First-principles data

Q: What does r²SCAN+rVV10 give for caesium auride oxide (space group No. 148)?
A: The volume per atom is 36.8 A^3/atom.
When Cs3AuO (P63/mmc) is measured, the volume is 37.49 Å³/atom (diffraction).

Task: estimate the r²SCAN result for K3BN2 (space group No. 167).
Answer: volume per atom 19.1 A^3/atom

Task: estimate the r²SCAN result for lithium nickel dioxide (space group No. 141).
Answer: volume per atom 8.3 A^3/atom

Q: What does PBE give for CrFe2CoNi8 (space group No. 123)?
A: The volume per atom is 11.1 A^3/atom.

Q: What does r²SCAN give for Fe6Co6Ni4H5 (space group No. 160)?
A: The volume per atom is 8.9 A^3/atom.

Q: What does optB86b-vdW give for SnO (space group Pca21)?
A: The volume per atom is 19.2 A^3/atom.
In the lab, SnO (P4/nmm) shows a volume of 18.13 Å³/atom (296 K, diffraction).

Task: estimate the r²SCAN result for K2SiOTe2 (space group No. 36).
Answer: volume per atom 32.2 A^3/atom

Q: What does r²SCAN give for NbCoRuBe (space group F-43m)?
A: The volume per atom is 12.6 A^3/atom.

Q: What does r²SCAN give for TlRuO4 (space group No. 15)?
A: The volume per atom is 12.5 A^3/atom.

Task: estimate the r²SCAN result for YMn2As2 (space group No. 164).
Answer: volume per atom 20.2 A^3/atom

Q: What does r²SCAN give for YOs3Si2 (space group No. 191)?
A: The volume per atom is 16.2 A^3/atom.

Task: estimate the r²SCAN result for LiLa2N6 (space group C2/m).
Answer: volume per atom 15.4 A^3/atom

Q: What does r²SCAN give for chromium antimony triselenide (space group No. 62)?
A: The volume per atom is 24.2 A^3/atom.

Task: estimate the PBEsol result for AcThBiTe (space group P4/mmm).
Answer: volume per atom 34.4 A^3/atom

Q: What does r²SCAN give for Ta2CoNi (space group No. 47)?
A: The volume per atom is 13.9 A^3/atom.

Task: estimate the LDA result for Cs2NaVCl6 (space group Fm-3m).
Answer: volume per atom 24.9 A^3/atom
In experiments on it, the volume is 27.72 Å³/atom (296 K, diffraction).

Q: What does PBEsol give for alpha-Ti (space group P63/mmc) (at 5 GPa)?
A: The volume per atom is 16.0 A^3/atom.
In the lab, Ti (P63/mmc) at ambient pressure shows a volume of 17.66 Å³/atom (diffraction).

Q: What does r²SCAN give for AgBaF4 (space group No. 36)?
A: The volume per atom is 16.8 A^3/atom.

Q: What does PBEsol give for antifluorite dimagnesium plumbide?
A: The volume per atom is 26.5 A^3/atom.
Measurements on it find a volume of 26.62 Å³/atom (diffraction).

Task: estimate the r²SCAN result for Ti4CuH5 (space group No. 119).
Answer: volume per atom 9.1 A^3/atom

Q: What does PBEsol give for cubic BAs (space group F-43m) (at 2.5 GPa)?
A: The volume per atom is 13.3 A^3/atom.
As measured, BAs (F-43m) at ambient pressure has a volume of 13.63 Å³/atom (diffraction).

Task: estimate the SevenNet-l3i5 (machine-learned potential) result for rock-salt TaC (space group Fm-3m).
Answer: volume per atom 11.2 A^3/atom
As measured, it has a volume of 11.04 Å³/atom (diffraction).

Task: estimate the r²SCAN+rVV10 result for LiH6AsO6 (space group Pc).
Answer: volume per atom 7.0 A^3/atom

Q: What does r²SCAN give for Bi2Mn5O12 (space group No. 148)?
A: The volume per atom is 12.6 A^3/atom.

Q: What does PET-MAD-S 1.6 (machine-learned potential) give for zinc-blende cadmium(II) sulfide (space group No. 216) (biaxial ε_∥ = -1.2%, (001) plane)?
A: The volume per atom is 25.2 A^3/atom.
As measured, unstrained CdS (F-43m) has a volume of 24.81 Å³/atom (diffraction).

Q: What does r²SCAN+rVV10 give for RbZnSb2 (space group P4/nmm)?
A: The volume per atom is 31.7 A^3/atom.

Task: estimate the rev-vdW-DF2 result for D022 tantalum trialuminide (under 9 GPa).
Answer: volume per atom 14.9 A^3/atom
In experiments on TaAl3 (I4/mmm) at ambient pressure, the volume is 15.75 Å³/atom (293 K, diffraction).

Task: estimate the MACE-MPA-0 (machine-learned potential) result for Si2GeSn (space group Cm) (-1.2% uniaxial strain along [100]).
Answer: volume per atom 24.4 A^3/atom

Task: estimate the r²SCAN result for Li8Pb3 (space group R-3m).
Answer: volume per atom 18.9 A^3/atom
When Li8Pb3 (R-3m) is measured, the volume is 19.03 Å³/atom (diffraction).

Q: What does r²SCAN give for B3 zinc monoxide (uniaxially strained by +1.2% along [110])?
A: The volume per atom is 11.8 A^3/atom.
In experiments on unstrained ZnO (P63mc), the volume is 11.90 Å³/atom (298 K, diffraction).

Task: estimate the LDA result for rock-salt rubidium iodide.
Answer: volume per atom 45.1 A^3/atom
Measurements on it find a volume of 49.21 Å³/atom (diffraction).

Task: estimate the r²SCAN result for Ru2BeSi (space group No. 225).
Answer: volume per atom 11.5 A^3/atom